Simulation summary

According to r²SCAN, Sc3CoAl3Sn2 (P-62m) has a ρλ figure of merit along the worst transport axis of 26.4 ×10⁻¹⁶ Ω m². At the r2SCAN+U level, TaTi15O32 (P-4m2, no. 115) shows a V/N of 11.6 Å3/atom. At the HSE06 level, Al on the Be site in ordered BeTe0.75Se0.25 (P-4m2, no. 115) (on the 2g position, fractional coordinates 0, 0.5, 0.61) (remark: further charges may be stable) shows an E(+1/0) - E_VBM of 2.28 eV, an E_CBM - E(+1/0) of 0.35 eV, an E(0/-1) - E_VBM of 2.48 eV and an E_CBM - E(0/-1) of 0.15 eV. At the optB86b-vdW level, YCI (C2/m, no. 12) shows a D_calc of 5.17 g/cm^3, a formation energy with respect to competing phases of -35 meV per atom and a N(E_F) of 0.31 per eV per atom. At the r²SCAN level, La2Ni3P (Fmmm) shows a 5d-projected electron count per La site in the occupied bands of 2.2, an occupied La 5d band center relative to the Fermi level of -2.49 eV, a 4f-projected electron count per La site in the occupied bands of 0.2, an occupied La 4f band center relative to the Fermi level of -1.71 eV, a 3d-projected electron count per Ni site in the occupied bands of 8.9 and an occupied Ni 3d band center relative to the Fermi level of -1.83 eV. According to r²SCAN, the (110) surface of 6H-SrIrO3 (C2/c) (ending in half a plane of Sr2Ir2 over O) has an E_vac − E_F of 3.87 eV. When SrIrO3 (orthorhombic perovskite, Pnma) is measured, the work function is 5.3 eV (film, XPS secondary electron cut-off). According to r2SCAN + spin-orbit coupling, free carriers (electrons) in LiH4IO6·H2O (P-1, no. 2) has a thermopower S with 1e+18 carriers/cm³ at 300 K of -466 uV/K, a thermopower S with 1e+19 carriers/cm³ at 300 K of -272 uV/K, a thermopower S with 1e+20 carriers/cm³ at 300 K of -106 uV/K and a thermopower S with 1e+21 carriers/cm³ at 300 K of -21 uV/K. At the r²SCAN level, Ni4LiO5 (I4/m, no. 87) shows an enthalpy of formation of -1.30 eV atom⁻¹.